{"compound": "RbCuZnS2", "space_group": "I-4m2", "method": "HSEsol", "calculated band gap [eV]": 2.46}
{"compound": "CdVF4", "space_group": "Cmmm", "method": "r2SCAN+U", "calculated band gap [eV]": 0.41}
{"compound": "ZrTaGe2", "space_group": "P4/mmm", "method": "GGA-PBEsol", "lowest optical phonon at the zone centre (negative if imaginary) [cm⁻¹]": 70.18, "resistivity from phonons at 300 K (in the basal plane) [μΩ cm]": 54.20, "resistivity from phonons at 300 K (along c) [μΩ cm]": 40.15, "electron-phonon coupling constant λ": 0.784, "electrons' mean free path at 300 K [nm]": 3.206}
{"compound": "Tl2Te2Se", "space_group": "Pnma", "method": "r²SCAN", "static dielectric constant": 51.5}
{"compound": "B2 CoAl", "space_group": "Pm-3m", "method": "GGA-PBEsol", "resistivity times mean free path, ρλ (in the basal plane) [10⁻¹⁶ Ω m²]": 17.15, "resistivity times mean free path, ρλ (along c) [10⁻¹⁶ Ω m²]": 17.06}
{"compound": "LiBi(CO3)2", "space_group": "R-3", "system": "gap: HSE06, wavelength: 589, thickness: 500", "method": "an independent-particle absorption spectrum with spin-orbit coupling (r2SCAN, with HSE06's shift)", "calculated height of the onset of absorption above the band gap with spin-orbit coupling [eV]": 0.09, "refractive index at 589 nm with spin-orbit coupling": 2.02, "birefringence at 589 nm with spin-orbit coupling": 0.270}
{"compound": "LiCdBO3", "space_group": "P-1", "method": "r²SCAN", "density [g/cm³]": 4.50, "energy above competing phases [meV/atom]": -18, "cohesive energy [eV/atom]": 5.04, "measured": "density 4.5 g/cm³ (α, triclinic)"}
{"compound": "Cs2LiCeBr6 elpasolite", "method": "r2SCAN+U", "remark": "the magnetic order is undecided", "largest atomic moment [μB]": 1.00, "magnetisation [T]": 0.03, "lead of parallel spins over the best other order [meV per magnetic atom]": 0.0}
{"compound": "LiPtSb", "space_group": "F-43m", "system": "wavelength: 633, thickness: 10", "method": "PBEsol, for the best-conducting or the mean polarisation", "remark": "above a zero of ε1 at 2.80 eV that is too damped to count", "energy of the lowest plasmon for the best-conducting or the mean polarisation [eV]": 14.56}
{"compound": "Na2HgO2", "space_group": "I4/mmm", "method": "r²SCAN", "calculated least direct gap [eV]": 2.16}
{"compound": "La6YLuO12", "space_group": "R-3", "method": "GGA-PBE", "formation energy [eV per atom]": -3.51}
{"compound": "LaNi3CuZn", "space_group": "P-6m2", "method": "r²SCAN", "density [g/cm³]": 8.28, "cohesive energy [eV/atom]": 4.15, "states at Fermi level [per eV per atom]": 0.48}
{"compound": "α-GeTe", "space_group": "R3m", "system": "at 1.5 GPa", "method": "GGA-PBEsol", "bulk modulus [GPa]": 53, "measured": "GeTe (R3m) at ambient pressure: bulk modulus 36.7 GPa (resonant ultrasound spectroscopy at room temperature)"}
{"compound": "Na2BaVTe4", "space_group": "P-421c", "method": "r²SCAN", "density [g/cm³]": 4.70, "energy above competing phases [meV/atom]": 91, "cohesive energy [eV/atom]": 3.31, "states at Fermi level [per eV per atom]": 0.15}
{"compound": "Cu2In2HfSnO8", "space_group": "Imm2", "method": "rSCAN", "net magnetic moment [μB per atom]": 0.02}
{"compound": "PdIrF7", "space_group": "Imma", "method": "GGA-PBE", "formation energy [eV per atom]": -1.37}
{"compound": "MnBi2Se2Te2", "space_group": "R-3m", "method": "HSE", "largest spin moment on one atom [μB]": 4.429}
{"compound": "CsGdO2", "space_group": "R-3m", "method": "r²SCAN", "largest atomic moment [μB]": 6.87, "magnetisation [T]": 0.00, "lead of parallel spins over the best other order [meV per magnetic atom]": -4}
{"compound": "KVMoF6", "space_group": "P4mm", "method": "r2SCAN+U+rVV10", "density [g/cm³]": 3.54}
{"compound": "Hg3Sb2Se6", "space_group": "I-43m", "method": "an optimally tuned hybrid with spin-orbit coupling", "calculated band gap [eV]": 2.57}
{"compound": "FeAlO3", "space_group": "R3c", "method": "r2SCAN+U", "density [g/cm³]": 4.68, "energy above competing phases [meV/atom]": 27}
{"compound": "MgZn2O3", "space_group": "I-4m2", "system": "+1% biaxial strain in the (100) plane", "method": "GGA-PBEsol", "volume [Å³ per atom]": 12.0}
{"compound": "Zr5Pb3N", "space_group": "P63/mcm", "method": "r²SCAN", "net magnetic moment [μB per atom]": 0.00}
{"compound": "La2NiRuO6", "space_group": "R-3", "method": "r²SCAN", "volume [Å³ per atom]": 12.2, "measured": "La2NiRuO6 (P21/c): volume 12.28 Å³/atom (diffraction)"}
{"compound": "tavorite LiFe(SO4)F", "system": "start: r²SCAN", "method": "spin-polarised G₀W₀@r2SCAN", "margin from the conduction edge up to the lowest empty d level by G0W0 from r2SCAN [eV]": 0.00}
{"compound": "NaLaZr2O6", "space_group": "P4/mmm", "method": "DFT-LDA", "calculated smallest direct gap [eV]": 3.239}
{"compound": "Cr4SiB4", "space_group": "Immm", "method": "GGA-PBE", "volume [Å³ per atom]": 8.7}
{"compound": "LiScSi2O6 clinopyroxene", "space_group": "C2/c", "method": "GGA-PBE", "calculated least direct gap [eV]": 5.12}
{"compound": "CuBr", "space_group": "P63mc", "method": "GGA-PBE", "mean electron effective mass [electron masses]": 0.13, "measured": "CuBr (F-43m): electron mass 0.28 m_e (from emission band temperature shift, exciton-electron collision emission)"}
{"compound": "MoP", "space_group": "P-6m2", "system": "(11-20) surface, 4.9 Å film", "method": "optB88-vdW", "remark": "doubtful: it includes the strain energy of another functional's geometry", "surface energy [J/m²]": 2.36}
{"compound": "zinc-blende BePo", "system": "(110) surface", "method": "r²SCAN", "surface ionization energy [eV]": 4.91}
{"compound": "B2NP", "space_group": "P3m1", "system": "+3.6% shear strain between [11-20] and [1-100]", "method": "RPBE", "energy relative to the unstrained cell [meV/atom]": 5.982, "shear stress [GPa]": 5.838}